Within r2SCAN+rVV10, CsCuSe in Cmcm is found to have an enthalpy of formation of -0.83 eV atom⁻¹. CsZn₄SbAs₂ in R3̄m, rhombohedral was studied in r2SCAN meta-GGA, where its E_hull (compound itself excluded from the hull) equals 34 meV atom⁻¹ and its N(EF) equals 0.031 per eV per atom. Within r2SCAN meta-GGA, Na3ScO3 in C2/m is found to have a V/N of 14.9 A^3/atom. Within GGA-PBE, Cs₃CuF₆ in C2/m, monoclinic is found to have a maximum local magnetic moment of 1.10 μB, a volume magnetization μ0M of 0.00 T and a lowest energy among non-FM spin configurations, referenced to FM of -4 meV per magnetic atom. Heusler Ni₂HfAl was studied in r2SCAN meta-GGA, where its density equals 9.72 g/cm3, its E_hull (compound itself excluded from the hull) equals 17 meV atom⁻¹, its atomization energy per atom equals 5.45 eV atom⁻¹ and its N(EF) equals 0.67 per eV per atom. Within DFT-LDA, pyrite-type FeTe₂ is found to have a calculated VBM–CBM gap of 0.00 eV. Experimentally, FeTe2 (Pnnm) has a band gap of 0.35 eV (electrical transport). BiHF₆ in P1̄, triclinic (element: Bi) was studied in r2SCAN+rVV10 with spin-orbit coupling, where its Vzz(Bi) equals 68.02 10²¹ V/m², its field-gradient asymmetry (Vxx − Vyy)/Vzz at the Bi nucleus equals 0.12, its quadrupolar coupling constant CQ of ²⁰⁹Bi equals 694 MHz and its highest ²⁰⁹Bi NQR frequency equals 115.5 MHz. NaLiTe in Pnma was studied in r2SCAN meta-GGA, where its density equals 3.56 g/cm3, its E_hull (compound itself excluded from the hull) equals -15 meV atom⁻¹ and its atomization energy per atom equals 2.82 eV atom⁻¹. Within DFT-LDA, ZnCdHg₂I₈ in I4̄2m, tetragonal is found to have an enthalpy of formation of -0.93 eV atom⁻¹. CaRh2Ge2 in I4/mmm was studied in GGA-PBEsol, where its square-wire resistivity ρ (w = 8 nm, T = 300 K) equals 22.4 uOhm cm. Sr3SnTe4 in Pm-3m was studied in PET-OMAD-S (machine-learned potential), where its B0 equals 37 GPa. Within HSEsol, In₂TiBr₆ in Fm3̄m, cubic is found to have a V/N of 29.2 A^3/atom.